Computed values

inverse spinel Fe$_{2}$NiO$_{4}$ (Imma), temperature: 300, mass of: Ni, mass: 183.8; Boltzmann equation in r²SCAN+U, with Ni's mass set to 183.8 (remark: without scattering by spins); lattice thermal conductivity along b at 300 K by the Boltzmann equation in r2SCAN+U, with one element's mass changed: 21.71 W/(m K); lattice thermal conductivity along c at 300 K by the Boltzmann equation in r2SCAN+U, with one element's mass changed: 20.23 W/(m K)
VZr$_{3}$Te$_{8}$ (R-3m), isolated sheet, thickness 1 layer; r²SCAN+D3(BJ); mean distance to the nearest neighbour: 2.834 Å; height between the outermost atoms: 3.645 Å; lattice constant a: 7.805 Å
PaDy$_{3}$K$_{3}$S$_{8}$ (R-3m); r²SCAN+rVV10; electron effective mass: 0.85 electron masses
AgAlSeS (Cc), Mg on Al's site; r²SCAN with HSE06 band edges; transition level above valence band (0/-1): 0.19 eV; transition level below conduction band (0/-1): 2.49 eV
Pd$_{3}$CoLa$_{6}$ (P2$_{1}$/c); r2SCAN meta-GGA; magnetic moment: 0.00 μB per atom
trigonal PtSe$_{2}$(0001) on a tetragonal AgInTe$_{2}$(001) substrate; r²SCAN+rVV10 (remark: this method failed a lab check: work of separation); work of separation: 0.18 J/m²
ZnNi$_{2}$Ce (P6$_{3}$/mmc); r2SCAN meta-GGA; electrons per atom (filled shells, Ce 5d): 2.8; band centre from the Fermi level (filled shells, Ce 5d): -2.63 eV; electrons per atom (filled shells, Ce 4f): 1.1; band centre from the Fermi level (filled shells, Ce 4f): -0.75 eV; electrons per atom (filled shells, Ni 3d): 8.9; band centre from the Fermi level (filled shells, Ni 3d): -2.06 eV
Zr$_{3}$PS$_{3}$ (I4$_{1}$32); r2SCAN meta-GGA; field gradient Vzz (S): 3.20 ×10²¹ V/m²; field gradient's asymmetry (S): 0.23; quadrupole coupling size (S): 5.38 MHz; highest NQR line (S): 2.71 MHz
lanthanum replacing titanium at the interface of C54 TiSi$_{2}$(010) on Si(001), incorporated dose: 1.35x10^14 at/cm2; r2SCAN meta-GGA (remark: a lone dopant may differ; an idealized interface; this method failed its lab check); electron barrier: 0.23 eV; hole barrier: 0.55 eV
Ga4P3As (Pmm2); DFT (PBEsol); lowest optical phonon at the zone centre (negative if imaginary): 77.97 cm⁻¹; mean lattice thermal conductivity at 300 K: 42.63 W/(m K); mean lattice thermal conductivity at 300 K with a single isotope of each element: 44.15 W/(m K)
SrMgZr3CN4 (R3m); r2SCAN meta-GGA; density: 5.79 g/cm³; energy above competing phases: 48 meV/atom; cohesive energy: 6.17 eV/atom
L21 AlCo$_{2}$Ta; r2SCAN meta-GGA; lattice constant a: 5.921 Å; density: 10.43 g/cm³; mean distance to the nearest neighbour: 2.564 Å; shortest distance from Co to its first shell of neighbours: 2.564 Å; longest distance from Co to its first shell of neighbours: 2.564 Å; vs expt.: a = 5.93 Å
BeCu$_{2}$GeS$_{4}$ (I-42m); r2SCAN meta-GGA; rms displacement at 298 K (Cu, c): 0.104 Å; rms displacement at 298 K (Cu, perpendicular to c): 0.114 Å; rms displacement at 298 K (Be, c): 0.098 Å; rms displacement at 298 K (Be, perpendicular to c): 0.097 Å; rms displacement at 298 K (Ge, c): 0.081 Å; rms displacement at 298 K (Ge, perpendicular to c): 0.080 Å
Ga2Al2Te5Se (Cm); PET-OMat-S+D3(BJ) (machine-learned potential); lowest optical phonon at the zone centre (negative if imaginary): 36.23 cm⁻¹
SO$_{2}$ (P4$_{2}$/mbc); rVV10 (remark: without LO-TO splitting); highest zone-center phonon: 1178 cm⁻¹; vs expt.: SO2 (Aea2): highest zone-centre phonon 1322 cm⁻¹ (infrared absorption)
PbFeB$_{2}$O$_{6}$ (R-3); r²SCAN+U; formation energy: -2.04 eV per atom